[mTASK] Ca3NiMnO6 in No. 167 (remark: not the ground state): max. atomic spin moment ms = 3.064 μ_B [experiment: ordered moment 2.2 μB (for Mn, neutron powder diffraction)]